Q: What does r2SCAN and r2SCAN+rVV10 give for copper(I) iodide in P-3m1?
A: The ε<sub>s</sub> is 7.
When CuI (F-43m) is measured, the static permittivity is 6.5 (experimental value quoted from Hanson et al.).

Q: What does r2SCAN+rVV10 shifted to the HSE06 gap give for Cl6KRb2Y in P21/c, no. 14?
A: The zero-frequency electronic refractive index is 1.61, the electronic dielectric constant is 2.59, the index of refraction n for 589 nm light is 1.63, the long-wavelength birefringence is 0.004, the birefringence at 589 nm is 0.004 and the reciprocal dispersive power is 46.

Task: estimate the DFT-PBEsol result for barium disilicide in P6/mmm (under uniaxial strain of +0.5% in the [11-20] direction).
Answer: cell volume per atom 24 Å³ per atom
In experiments on unstrained BaSi2 (P6/mmm), the volume is 26.87 Å³/atom (diffraction).

Task: estimate the r2SCAN+rVV10 result for a dysprosium antimonide(100) slab in Fm-3m (DySb-terminated, with DySb beneath).
Answer: surface energy 0.8 J/m2

Q: What does revTPSS give for pseudobrookite-type magnesium dititanate?
A: The G<sub>iso</sub> is 74.1 GPa, the tensile modulus (isotropic) is 194 GPa, the isotropic Poisson's ratio is 0.308, the C11 is 313 GPa, the C12 is 149 GPa and the C13 is 106 GPa.
In the lab, it shows a Young's modulus of 250 GPa (298 K).

Task: estimate the r2SCAN+rVV10 result for Ca<sub>2</sub>Cu in Pnma.
Answer: total magnetic moment per atom 0.0 μB per atom

Q: What does DFT-r2SCAN give for Au<sub>3</sub>Ga<sub>2</sub>In<sub>2</sub> in C2/m?
A: The real part of the dielectric function at 633 nm is -18 and the imaginary permittivity ε″ at 633 nm is 24.

Q: What does DFT-r2SCAN give for Ba<sub>2</sub>F<sub>4</sub>O<sub>3</sub>W in Cc?
A: The C<sub>44</sub> is 29.4 GPa, the C<sub>55</sub> is 37.6 GPa, the C<sub>66</sub> is 33.4 GPa, the C<sub>15</sub> is -17.3 GPa, the C<sub>25</sub> is 2.8 GPa and the C<sub>35</sub> is -15.0 GPa.